First-principles data

trigonal Au4 La2 Mg1 Sn1 in P-3m1; DFT-r2SCAN; convex hull distance ΔE_hull 62 meV atom⁻¹; E_coh 4.11 eV/atom; electronic density of states at the Fermi level N(EF) 0.83 per eV per atom; Sommerfeld constant without mass enhancement 15.60 mJ/(mol K²); ρ_calc 10.55 g/cm³; spin-orbit-corrected formation energy per atom -0.804 eV/atom
orthorhombic B8 Cr3 V3 in Pmm2; DFT-r2SCAN; convex hull distance ΔE_hull 4 meV atom⁻¹; E_coh 5.94 eV/atom; electronic density of states at the Fermi level N(EF) 0.37 per eV per atom; Sommerfeld constant without mass enhancement 12.3 mJ/(mol K²); ρ_calc 5.73 g/cm³
tetragonal As2 Ca1 Pt2 in P4/nmm; DFT-r2SCAN; convex hull distance ΔE_hull 129 meV atom⁻¹; E_coh 4.62 eV/atom; electronic density of states at the Fermi level N(EF) 0.52 per eV per atom; Sommerfeld constant without mass enhancement 6.15 mJ/(mol K²); ρ_calc 10 g/cm³; spin-orbit-corrected formation energy per atom -0.763 eV/atom
rhombohedral NbO (niobium monoxide) in R-3m; DFT-PBEsol; wavenumber of the lowest-lying optical phonon at the Brillouin zone centre (negative if imaginary) 252.8 cm⁻¹; coefficient of linear expansion at 300 K averaged over the three principal axes 9.972 10⁻⁶/K; linear thermal expansion coefficient perpendicular to the c axis at 300 K 11.09 10⁻⁶/K; c-axis coefficient of thermal expansion (CTE) at 300 K 7.730 10⁻⁶/K; Grüneisen γ(300 K) 2.468; Cp(300 K) 43.52 J/(mol K) [experiment: NbO (Pm-3m): linear thermal expansion coefficient 4.8 10⁻⁶/K (295 to 1123 K, quoted in a table), heat capacity 9.86 cal/(mol K) (298 K)]
CdP2 in Pna21; r2SCAN+rVV10, harmonic; r2SCAN first phonon gap ω_top/ω_bottom (no gap = 1) 1.06; r2SCAN ZPE 44.0 meV atom⁻¹; DFT (r2SCAN) vibrational entropy at T = 298 K 87.9 J/(mol K)
Sr4PtAg in P4/mmm; DFT-r2SCAN; convex hull distance ΔE_hull 76 meV atom⁻¹; E_coh 3.02 eV/atom; electronic density of states at the Fermi level N(EF) 0.58 per eV per atom; Sommerfeld constant without mass enhancement 8.16 mJ/(mol K²); ρ_calc 4.99 g/cm³; spin-orbit-corrected formation energy per atom -0.383 eV/atom
monoclinic ordered VS0.25Se1.5Te0.25 in Cm, cell parameters taken from Mo4SSe6Te; PBEsol+DMFT; Sommerfeld constant 15.624 mJ/(mol K²)
V2Pd8Zn in C2/m; DFT-r2SCAN; convex hull distance ΔE_hull 41 meV atom⁻¹; E_coh 4.26 eV/atom; electronic density of states at the Fermi level N(EF) 0.70 per eV per atom; Sommerfeld constant without mass enhancement 18.3 mJ/(mol K²); ρ_calc 10.55 g/cm³
VSb3Se8 in R-3m; r2SCAN+rVV10; convex hull distance ΔE_hull 8 meV atom⁻¹; E_coh 3.30 eV/atom; electronic density of states at the Fermi level N(EF) 0.22 per eV per atom; Sommerfeld constant without mass enhancement 6.1 mJ/(mol K²); ρ_calc 5.64 g/cm³; spin-orbit-corrected formation energy per atom -0.383 eV/atom
CsCl-type iron monosilicide (FeSi), (111) biaxial strain, ε = -2%; PBEsol+DMFT; Sommerfeld constant 1.888 mJ/(mol K²) [experiment: FeSi (cubic, P213): Sommerfeld coefficient 5.1 mJ/(mol K²) (linear term below 0.1 K, from defect-induced carriers)]
BaRh2Mg3 in P6/mmm; PBEsol+DMFT; Sommerfeld constant 7.722 mJ/(mol K²)
Sc5Rh4Si10 in P4/mbm; DFT-r2SCAN; convex hull distance ΔE_hull 32 meV atom⁻¹; E_coh 5.52 eV/atom; electronic density of states at the Fermi level N(EF) 0.39 per eV per atom; Sommerfeld constant without mass enhancement 17.5 mJ/(mol K²); ρ_calc 4.95 g/cm³
orthorhombic C1 Nb3 in Pmmn; r2SCAN, quasi-harmonic to first order, at constant pressure, with the electrons' part, if any; r2SCAN isobaric heat capacity at 300 K 84.4 J/(mol K)
monoclinic ordered VS1.5Se0.5 in Pm; PBEsol+DMFT; Sommerfeld constant 12.810 mJ/(mol K²)
tetragonal ordered In0.5Al0.5Se in I4/mcm; r2SCAN+rVV10; convex hull distance ΔE_hull 0.0 meV atom⁻¹; E_coh 3.78 eV/atom; electronic density of states at the Fermi level N(EF) 0.05 per eV per atom; Sommerfeld constant without mass enhancement 0.26 mJ/(mol K²); ρ_calc 4.96 g/cm³
orthorhombic Au1 Nb6 Ta5 in Immm; DFT-r2SCAN; convex hull distance ΔE_hull 31 meV atom⁻¹; E_coh 6.85 eV/atom; electronic density of states at the Fermi level N(EF) 0.90 per eV per atom; Sommerfeld constant without mass enhancement 25.4 mJ/(mol K²); ρ_calc 12.82 g/cm³; spin-orbit-corrected formation energy per atom -0.041 eV/atom
tetragonal Al2 Au7 Cu1 in I4/mmm; DFT-r2SCAN; convex hull distance ΔE_hull 36 meV atom⁻¹; E_coh 3.69 eV/atom; electronic density of states at the Fermi level N(EF) 0.31 per eV per atom; Sommerfeld constant without mass enhancement 7.3 mJ/(mol K²); ρ_calc 14.19 g/cm³; spin-orbit-corrected formation energy per atom -0.192 eV/atom
tetragonal Mg1 Rh4 Ti1 Zn2 in P4/mmm, cell parameters taken from TiRh4Zn2Al; PBEsol+DMFT; Sommerfeld constant 7.240 mJ/(mol K²)
Ba2Zn3GaGe4 in P-4m2; DFT-r2SCAN; convex hull distance ΔE_hull 20 meV atom⁻¹; E_coh 3.12 eV/atom; electronic density of states at the Fermi level N(EF) 0.18 per eV per atom; Sommerfeld constant without mass enhancement 4.2 mJ/(mol K²); ρ_calc 6.31 g/cm³
tetragonal Al2 Mg1 Zn2 in I4/mmm; DFT-r2SCAN; convex hull distance ΔE_hull 75 meV atom⁻¹; E_coh 2.39 eV/atom; electronic density of states at the Fermi level N(EF) 0.24 per eV per atom; Sommerfeld constant without mass enhancement 2.85 mJ/(mol K²); ρ_calc 3.96 g/cm³
InGaSeS in P-3m1; r2SCAN+rVV10; Cv(50 K) 32.8 J/(mol K); Cv(100 K) 61.2 J/(mol K); Cv(200 K) 85.6 J/(mol K); Cv(298 K) 92.8 J/(mol K); Cv(600 K) 98.0 J/(mol K); Cv(1000 K) 99.2 J/(mol K)
monoclinic Ga4 Sc5 in C2/m; DFT-r2SCAN; convex hull distance ΔE_hull 39 meV atom⁻¹; E_coh 4.12 eV/atom; electronic density of states at the Fermi level N(EF) 0.61 per eV per atom; Sommerfeld constant without mass enhancement 12.96 mJ/(mol K²); ρ_calc 4.57 g/cm³
rhombohedral Ag2 C1 Sc2 in R-3m; DFT-r2SCAN; convex hull distance ΔE_hull 67 meV atom⁻¹; E_coh 4.63 eV/atom; electronic density of states at the Fermi level N(EF) 0.40 per eV per atom; Sommerfeld constant without mass enhancement 4.75 mJ/(mol K²); ρ_calc 6.10 g/cm³
CoRuAg16 in C2/m; PBEsol+DMFT; Sommerfeld constant 17.06 mJ/(mol K²)